formula, symmetry, case, theory, remark, result, lab value
Na2HgO2, I4/mmm, -, DFT-LDA, -, theoretical E_g 1.59 eV, -
VYbO4, No. 216, -, "the Hubbard-I limit (on PBEsol, with multiplets scaled to measurement)", -, valence of the f ion in the Hubbard-I limit 3; energy cost of promoting an electron from the occupied bands into the f states within Hubbard-I 4.2 eV, -
orthorhombic antiperovskite Ba3SiO, -, -, r²SCAN+rVV10, -, crystallographic density D_x 4.99 g/cm³; energy above the convex hull of competing phases -32 meV per atom; atomization energy per atom 4.32 eV/atom, -
AlSCNCl2, No. 26, -, "r²SCAN, of the electrons alone, at long wavelengths", -, birefringence magnitude 0.189; refractive index 1.814, -
B2 CuPd, No. 221, under uniaxial strain of -2% in the [110] direction, MACE-MPA-0 (machine-learned potential), without LO-TO splitting, maximum zone-center phonon frequency (no LO-TO splitting) 204 cm-1, -
KCoMn2O6, P63/mcm, -, r2SCAN meta-GGA, -, magnetic moment 0.00 μB/atom, -
Al2ScLuO6, No. 164, -, r2SCAN meta-GGA, -, crystallographic density D_x 5.68 g/cm³; energy above the convex hull of competing phases 74 meV per atom; atomization energy per atom 6.80 eV/atom, -
HgAs2O6, P-31m, -, r2SCAN meta-GGA, -, "m*_DOS,e 0.23 m0; m*_e along the lightest axis 0.23 m0; m*_e along the heaviest axis 0.24 m0; energy separation to the next conduction band at the CBM 4.06 eV; hole density-of-states effective mass 6.97 m0; m_h* along the lightest direction 0.74 m0", -
Rh4CeB4, No. 137, -, r2SCAN meta-GGA, -, ΔE_f -0.60 eV/atom, -
CoLuSi, No. 62, -, r2SCAN meta-GGA, -, ΔE_f -0.71 eV/atom, -
VMn2O4, No. 74, -, r2SCAN meta-GGA, -, ΔE_f -2.27 eV/atom, -
Al3AsSb2, I-4m2, -, DFT (PBEsol), -, VRH shear modulus G 31.73 GPa; VRH Young's modulus 80.68 GPa; elastic modulus C11 107.3 GPa; elastic modulus C12 25.41 GPa; elastic modulus C13 44.23 GPa, -
Mn3CaBa3O9, No. 187, -, r²SCAN+U, -, crystallographic density D_x 5.65 g/cm³, -
KBr2, No. 12, -, r²SCAN+rVV10, -, ΔE_f -1.30 eV/atom, -
Au2Y, No. 139, at the lattice parameters of ScAu2, DFT-LDA, -, minimum optical phonon frequency ω_min at the Γ point (imaginary modes negative) 122.7 cm-1, -
NbCoBa2O6, No. 225, -, r2SCAN meta-GGA, -, magnetic moment 0.00 μB/atom, -
Re2BaO8, No. 87, -, r2SCAN meta-GGA, -, electronic part of the relative permittivity (ε_el) 2.33; frequency of the lowest Γ-point optical mode 50 cm-1; maximum phonon frequency ω_max at Γ (with NAC) 1020 cm-1, -
cubic perovskite UBaO3, -, -, HSE06 hybrid DFT, -, theoretical smallest direct gap 1.61 eV, -
NiRa2Cl6, No. 225, -, DFT-LDA, -, absorption length at 30.4 nm (TDDFT) 88.7 nm; absorption length at 58.4 nm (TDDFT) 7.1 nm; reflectivity at 30.4 nm (TDDFT) 0.43 %; reflectivity at 58.4 nm (TDDFT) 21.2 %; attenuation length at λ = 30.4 nm normalized to its value at λ = 58.4 nm 12.4, -
ReAgO4, No. 62, -, r²SCAN+rVV10, -, ΔE_f -1.39 eV/atom, "ReAgO4 (I41/a): formation enthalpy = -176 kcal/mol, or -1.27 eV/atom (298 K)"
Sn2Co6Mn3As, No. 63, -, r2SCAN meta-GGA, -, theoretical E_g 0.00 eV, -
Al3PAsSb, P3m1, -, r2SCAN meta-GGA, -, minimum optical phonon frequency ω_min at the Γ point (imaginary modes negative) 59.12 cm-1, -
Y4SiSb2Br, No. 139, -, linear response in PBEsol, -, λ_e-ph 0.23, -
Fe3Cr8S16, C2/m, -, r2SCAN meta-GGA, -, magnetic moment 0.37 μB/atom, -